Computed values

When Ru₂CuAl₃ (Cmmm) is calculated with r2SCAN, the second-order elastic constant C11 is 341 GPa, the second-order elastic constant C12 is 93.6 GPa, the second-order elastic constant C13 is 137 GPa, the second-order elastic constant C22 is 310 GPa, the second-order elastic constant C23 is 138 GPa and the second-order elastic constant C33 is 328 GPa.
When Cr₂CoNi₃ (P2/c) is calculated with r2SCAN, the electron occupation of the 3d subshell per chromium atom is 5.1, the occupied Cr 3d band center relative to the Fermi level is -2.36 eV, the electron occupation of the 3d subshell per cobalt atom is 7.7, the occupied Co 3d band center relative to the Fermi level is -2.90 eV, the electron occupation of the 3d subshell per nickel atom is 8.8 and the occupied Ni 3d band center relative to the Fermi level is -2.19 eV.
We ran BEEF-vdW on Co₆VSi₄ (P6̄m2) and found that its magnetization M is 0.23 Bohr magnetons per atom.
When Ca₃La₃Au₄ (Amm2) is calculated with r2SCAN, the PDOS(EF) of calcium 3d orbitals per eV per atom of Ca is 0.49, the PDOS(EF) of lanthanum 5d orbitals per eV per atom of La is 1.57, the PDOS(EF) of lanthanum 4f orbitals per eV per atom of La is 0.15 and the PDOS(EF) of gold 5d orbitals per eV per atom of Au is 0.060.
We ran r2SCAN on ErNi₂P₂ (I4/mmm) and found that its Ni–P nearest-neighbor distance is 2.25 angstrom and its Er–P nearest-neighbor distance is 2.94 angstrom.
When Y4PdZn (P4/mmm) is calculated with HSE06, the lowest optical phonon frequency at Γ (imaginary shown as negative) is 56.86 1/cm.
When CuMg₂F₆ (P4₂/mnm) is calculated with r2SCAN, the enthalpy of formation is -3.14 eV per atom.
We ran r2SCAN+U on Li4CoGeO6 (C2) and found that its T_MFA is 7.8 K, its Curie–Weiss temperature is 7.8 K, its spin-wave bandwidth is 7.5 meV, its stiffness constant D in the magnon dispersion E = Dq² is 5.9 meV Å² and its micromagnetic exchange constant is 0.02 pJ/m.
When Pt₂AgZn (R3̄m) is calculated with r2SCAN, the volume per atom is 15.3 Å^3/atom.
We ran r2SCAN on Gd3Si5 on Si(110), with segregated F and found that its interface energy per unit area is -0.48 J m-2.
When RbKF3 (Imma) is calculated with r2SCAN shifted to the HSE06 gap, the photon energy at which the direct absorption coefficient reaches 1 μm⁻¹ is 4.30 eV, the computed E_onset − Eg is 1.53 eV, the photon energy at which the direct absorption coefficient reaches 10 μm⁻¹ is 5.16 eV, the α_direct at λ = 589 nm is 0.00 per μm and the theoretical maximum power conversion efficiency of a 0.5 μm thick solar cell from direct absorption is 1.3 %.
We ran r2SCAN+rVV10 on RbTbS₂ (R3̄m) and found that its specific heat at constant volume at 298 K is 0.305 kJ/(kg K).
When manganese(II) metasilicate clinopyroxene is calculated with r2SCAN, the volume per atom is 11.5 Å^3/atom. Experiment gives MnSiO3 (P21/c) a volume of 11.39 Å³/atom (diffraction).
We ran HSE06 on TlScSb₂O₈ (Cmmm) and found that its computed smallest direct gap is 2.75 eV, its computed band gap including spin-orbit coupling is 2.73 eV and its computed smallest same-k valence-to-conduction gap with SOC is 2.76 eV.
When Li₂PaNpS₄ (P2/m) is calculated with r2SCAN, the unsigned on-site spin magnetic moment (Pa, w/ SOC) is 1.01 μ_B and the unsigned on-site spin magnetic moment (Np, w/ SOC) is 3.54 μ_B.
We ran r2SCAN on Sc₉ThN₁₀ (P4/m) and found that its magnetization M is 0.00 Bohr magnetons per atom.